Q: What does r²SCAN+rVV10 give for C10H12Cl2CuO6 [C2/c, no. 15]?
A: The hole mass (at 2° from c) is 8.1 m_e.

Task: estimate the r2SCAN meta-GGA result for YMg2Pd4In [R-3m].
Answer: plasma frequency 5.57 eV, rms Fermi velocity 7.53 ×10⁵ m/s, resistivity times mean free path 12.2 ×10⁻¹⁶ Ω m², lowest plasma frequency 5.06 eV, highest plasma frequency 5.81 eV and resistivity times mean free path along best axis 11.5 ×10⁻¹⁶ Ω m²

Q: What does MS1 give for Bi2Pt2Pd [R-3m, no. 166]?
A: The energy of formation is -0.24 eV per atom.

Q: What does r2SCAN meta-GGA give for VRh4Zn2Ge [P4/mmm]?
A: The Neel temperature is 102 K, the mean field temperature is 124 K, the Curie Weiss temperature is -62 K, the magnon bandwidth is 60 meV and the fastest magnon speed is 25 km/s.

Q: What does DFT (PBEsol) give for a WGeAs(001) slab [C2/m, no. 12]?
A: The surface energy is 1.64 J/m².

Q: What does HSE06+D3 give for β-indium(II) selenide (+2% uniaxial strain along [1-100]) (remark: without LO-TO splitting)?
A: The top optical phonon is 227 cm⁻¹.
Measurements on unstrained InSe (P63/mmc) find a highest zone-centre phonon of 227 cm⁻¹ (micro-Raman at room temperature).

Task: estimate the r²SCAN+U result for pseudobrookite iron(III) titanate (at 600 K).
Answer: lattice thermal conductivity 4.7 W/(m K), isotopically pure lattice thermal conductivity 4.7 W/(m K), lattice thermal conductivity in 100 nm grains 3.5 W/(m K), lattice thermal diffusivity 1.4 mm²/s, isochoric heat capacity 3.34 MJ/(m³ K) and heat capacity weighted anharmonic linewidth percent of frequency 7.0

Task: estimate the r2SCAN meta-GGA result for the (01-1) surface of Li15AgTa16O48 [P-1] (remark: perhaps lowered by a distortion).
Answer: surface energy 0.93 J/m²